Calculated properties

Q: What does MACE-MPA-0 (machine-learned potential) give for PtCu2 (P-62m)?
A: The formation energy is -0.07 eV/atom.

Q: What does r2SCAN give for NaNbO3 (Pbcm)?
A: The formation energy is -2.61 eV/atom.
In the lab, NaNbO3 (orthorhombic perovskite, Pbcm) shows a formation enthalpy of -1299 kJ/mol, or -2.692 eV/atom (powder, 298 K, oxide melt solution calorimetry with thermochemical cycle).

Task: estimate the HSE06 result for BaMoS3 (Pm-3m).
Answer: formation energy -1.11 eV/atom

Q: What does PBEsol give for In3HfRh8 (P3m1)?
A: The formation energy is -0.23 eV/atom.

Task: estimate the r2SCAN result for Cs2K2ZnAs2 (R-3m).
Answer: formation energy -0.57 eV/atom

Q: What does AM05 give for CaPt2B2C (I4/mmm) (remark: doubtful: it includes the strain energy of another functional's geometry)?
A: The formation energy is -0.51 eV/atom.

Task: estimate the HSE06 result for Na2Cu2TiTe4 (C2/m).
Answer: formation energy -0.69 eV/atom

Task: estimate the HSE06 result for Cs3K(SO4)Te (Pmc21).
Answer: formation energy -1.69 eV/atom